compound; space group; system; theory; remark; result; measured
Cs2NaNdI6; No. 225; -; HSE06; 4f levels left out; theoretical band-gap energy 4.03 eV; -
Sr3Mg4Si4; Immm; -; r²SCAN; -; volume per atom 23.8 Å³/atom; -
VO2Te; No. 12; -; r²SCAN+U+rVV10; -; "n(Te 5p) per atom summed over filled states 3.7; Te 5p-band center vs. EF (occupied states) -2.81 eV"; -
Mg2Ga; P-62c; -; r²SCAN; -; highest Γ-point phonon frequency without LO–TO splitting 274 cm-1; -
LiGe3SbTe5; No. 160; -; Boltzmann equation in r²SCAN+rVV10; -; "wave-like tunneling fraction of the lattice thermal conductivity at 300 K from the Boltzmann transport equation with r2SCAN 24.00 %; max/min LTC anisotropy at 300 K (DFT-r2SCAN + BTE) 2.62; 300 K lattice thermal conductivity (LTC) in the lowest-κ direction from r2SCAN Boltzmann transport calculations 0.48 W m⁻¹ K⁻¹; mean relative spectral width of the phonon modes at 300 K from Boltzmann transport theory at the r²SCAN level 5.90 %; average κ_lat (r2SCAN+vdW, 300 K) 1 W m⁻¹ K⁻¹"; -
ScCrZn4; F-43m; -; r²SCAN + spin-orbit coupling; -; orbital magnetic moment of chromium with spins along the a axis -0.019 Bohr magnetons; -
ScTiAl6; No. 225; -; LDA; -; "density of electronic states g(E) within roughly 0.4 eV on either side of the Fermi level 0.417 states/eV per atom; mixing energy relative to TiAl3 and ScAl3 in the Pm-3m structure 4.252 meV/atom"; -
CrVO4-type TiPO4; Cmcm; at 300 K; r²SCAN+U; -; "50% thermal conductivity accumulation frequency at 100 nm grain size 130 cm-1; 90% thermal conductivity accumulation frequency at 100 nm grain size 282 cm-1"; -
SrMgAuGa2; No. 44; -; r²SCAN; -; "interband ε2 at 3 eV 10; interband ε2 at 5 eV 4.5"; -
Li3PdF6; R-3; -; r²SCAN; -; "electron density-of-states effective mass 15 mₑ; Nc at 300 K 1.5e+21 cm⁻³; energy separation to the next conduction band of the same spin 0.00 eV; separation between Ec↑ and Ec↓ 0.01 eV; effective hole mass for density of states calculations 24 mₑ; hole effective density of states (Nv) at 300 K 3e+21 cm⁻³"; -
Cs2RbZrCl6; No. 166; -; r²SCAN+rVV10; -; total magnetic moment per atom 0.10 μB per atom; -
C12H24MnN6O8; No. 2; -; r²SCAN + spin-orbit coupling; -; spin-only saturation magnetization μ₀M_s 0.13 T; -
BaZnCl4; No. 60; hole-type charge carriers; r²SCAN + spin-orbit coupling; -; "Seebeck coefficient at 900 K and a carrier concentration of 1e+18 cm⁻³ 806 uV/K; Seebeck coefficient at 900 K and a carrier concentration of 1e+19 cm⁻³ 607 uV/K; Seebeck coefficient at 900 K and a carrier concentration of 1e+20 cm⁻³ 410 uV/K; Seebeck coefficient at 900 K and a carrier concentration of 1e+21 cm⁻³ 221 uV/K"; -
In4GaS6; No. 9; -; r²SCAN+rVV10; -; "main component Vzz of the EFG tensor at Ga 2.40 ×10²¹ V/m²; quadrupole asymmetry parameter for gallium 0.25; modulus of the gallium nuclear quadrupole coupling e²Qq/h 9.92 MHz; Ga NQR frequency ν_NQR (highest line) 5.01 MHz"; -
rock-salt rubidium fluoride; -; -; r²SCAN; -; εs 6.1; static permittivity 6.5 (NaCl structure, 300 K)
Ag2ZnGa6; No. 12; -; r²SCAN; -; "optical dielectric constant (real part, 633 nm) -29; imaginary dielectric function ε2(633 nm) 34"; -
Bi2SnTe4; Cmcm; -; r²SCAN+rVV10; -; "mean Bi Bader volume 26.5 Å3; mean Sn Bader volume 28.2 Å3; mean Te Bader volume 40.2 Å3"; -
Ba3Lu4O9; No. 146; -; HSE06; -; "theoretical direct gap Eg^dir 5.07 eV; crystallographic density Dx 8.03 g/cc; E_compound − E_competing phases -9 meV/atom"; band gap 5.64 eV (powder, diffuse reflectance)
ZrIr2 contact on Cd2SeTe(001); -; -; r²SCAN with HSE06 band edges; this method failed its lab check; "electron Schottky barrier 0.03 eV; hole Schottky barrier 1.07 eV"; -
HfNb(PO4)3; R3c; electrons; HSE06 + spin-orbit coupling; -; "Seebeck coefficient at 300 K and a carrier concentration of 1e+18 cm⁻³ -716 uV/K; Seebeck coefficient at 300 K and a carrier concentration of 1e+19 cm⁻³ -518 uV/K; Seebeck coefficient at 300 K and a carrier concentration of 1e+20 cm⁻³ -319 uV/K; Seebeck coefficient at 300 K and a carrier concentration of 1e+21 cm⁻³ -116 uV/K"; -
YbNiIn2; No. 63; -; r²SCAN; -; DOS at the Fermi level 0.86 per eV per atom; -
VTi3C3N; No. 160; -; LDA; doubtful: it includes the strain energy of another functional's geometry; heat of formation -1.18 eV per atom; -
Ti3CAsN; No. 164; point defect S_{N}, 1 in 8; r²SCAN; -; density of electronic states g(E) within roughly 0.4 eV on either side of the Fermi level 0.401 states/eV per atom; -
Mg2AgGa9; P4/mmm; -; r²SCAN; -; "energy width ΔE of the hyperbolic window 0.00 eV; average interband dielectric loss factor ε″ over the 800–2500 nm band 104"; -